Calculated properties

Ba2Mn2Sb2O (P63/mmc) by r2SCAN+rVV10 shifted to the HSE06 gap → refractive index at 589 nm (E ⊥ c) 4.16, refractive index along the c axis at 589 nm 3.20
ZnGaAsS (R3m), (11-20) surface, ending in ZnGaAsS over ZnGaAsS, from the bulk band edges by HSE06 → surface EA 3.61 eV
double perovskite Ba2MgTeO6, Mn incorporated on the Mg sublattice (Mn(Mg)) by r2SCAN, against HSE06's band edges → defect donor level below the conduction band edge 2.27 eV, energy separation between the deepest defect level and the nearest band edge 1.67 eV
CsIn(CO3)2 (R-3, no. 148) by r2SCAN → ΔHf -1.73 eV/atom
RbVO3 (Pbcm), (010) surface, 11.3 Å film by mBEEF → calculated band-gap energy 3.22 eV; vs measured: bulk RbVO3 (Pbcm): band gap = 3.1 eV (powder, 295 K, diffuse reflectance)
BaNi2Cu3 (Cmcm, no. 63) by r2SCAN → 5p orbital population per Ba atom (occupied states) 6.0, mean energy of the filled barium 5p states measured from the Fermi level -13.62 eV, 3d orbital population per Ni atom (occupied states) 9.0, mean energy of the filled nickel 3d states measured from the Fermi level -1.47 eV, 3d orbital population per Cu atom (occupied states) 9.8, mean energy of the filled copper 3d states measured from the Fermi level -2.92 eV
NiCo3Se8 (C2/m, no. 12), Se vacancy (V(Se)) diffusion, path: the easiest by r2SCAN+rVV10 on a learned potential's paths → diffusion barrier 1.43 eV
Na2MgHfSe4 (P2/m, no. 10) by HSE06 → calculated minimum direct energy gap 1.71 eV, calculated E_gap with SO coupling 1.56 eV, calculated direct band gap with SOC 1.56 eV
MgV4O10 (Pm, no. 6) by HSE06 → magnitude of the largest V magnetic moment within atomic spheres 0.70 μB
MgO (Fm-3m, no. 225), vacancy-Al pair (V(Mg)–Al(Mg)) by HSE06 → net spin moment at charge +2 3 μB, net spin moment at charge +1 2 μB, net spin moment at charge 0 1 μB, net spin moment at charge -1 0 μB
Na2NpF8 (I4/mmm, no. 139) by r2SCAN+U → magnetic moment 0.09 μB per atom
ScPt6In (P4/mmm) by r2SCAN → modulus of rigidity 81.7 GPa, modulus of elasticity in tension 218 GPa, Poisson ratio (ν) 0.33, ρ_calc 17.3 g/cm³, incompressibility K 219 GPa, universal anisotropy index A^U 0.26
Rb4KAg3F12 (I4/mmm, no. 139) by r2SCAN shifted to the HSE06 gap → refractive index at 589 nm (E ⊥ c) 1.21, refractive index along the c axis at 589 nm 1.40
Pu2C2Br (C2/c) by r2SCAN → magnetic moment 0.00 μB per atom
Cs2MoO2S2 (C2/c, no. 15) by r2SCAN+rVV10 → EFG Vzz (S) 3.25 ×10²¹ V/m², (Vxx − Vyy)/Vzz at the S site 0.81, size of the S NMR quadrupolar coupling CQ 5.45 MHz, highest ν_NQR(S) 3.01 MHz
Pd3Pt4Zn (C2/m) by r2SCAN → interband ε2 at 3 eV 11, interband ε2 at 5 eV 5.1
CrFe2Pd8 (C2/m) by r2SCAN+rVV10 (remark: not the ground state) → N(E) within ~0.4 eV of EF 0.824 states/eV per atom, spin polarization around the Fermi energy -6.77 %, largest atomic spin magnetic moment 3.545 μB
LiPmSe2 (R-3m, no. 166) by r2SCAN → NN Li–Se separation 2.88 angstrom, NN Pm–Se separation 2.93 angstrom
Ge7S2Se2Te3 (R-3m, no. 166) by PBEsol → bulk modulus 63 GPa
ordered Mg0.75Zn0.25O (Cmmm, no. 65), biaxial ε∥ = +1%, (001) plane by r2SCAN → lattice parameter a 6.018 angstrom, unit cell dimension b 8.515 angstrom, c lattice constant 2.969 angstrom, ρ_calc 4.416 g/cm³, average nearest-neighbor distance ⟨dNN⟩ 2.105 angstrom, minimum first-shell coordination distance d_min of O 2.091 angstrom
Cu2MgSnTe4 (I-42m, no. 121), free holes by r2SCAN + spin-orbit coupling (remark: The undoped crystal's own electrons and holes change the coefficient by 10 μV/K or more up to 10¹⁹ per cm³ at 600 K and up to 10²⁰ at 900 K, and the second set's often at heavier doping and lower temperature too. Those values, of which some even have their sign reversed, hang on the gap, and on giving electrons and holes the same relaxation time. r2SCAN usually makes a gap too narrow. HSE06 gives these bands a gap of 0.75 eV) → peak thermoelectric power factor per relaxation time at 600 K for a thermopower magnitude of 100 μV/K or more 17 ×10¹⁰ W/(m K² s)
Rb2NaCaCl5 (Cmcm) by r2SCAN+rVV10 → ΔHf -2.42 eV/atom
BiPdTe (Pmn21) by r2SCAN+rVV10 → interband ε2 at 3 eV 13, interband ε2 at 5 eV 5.6
MgBeH4 (I4_1/amd, no. 141) by r2SCAN + spin-orbit coupling → spin-splitting energy ΔE (VB) 0.00 meV, k-linear spin-splitting coefficient of the valence band 0.00 eV Å, CB spin splitting 0.00 meV, coefficient α of the linear-in-k spin splitting in the conduction band 0.00 eV Å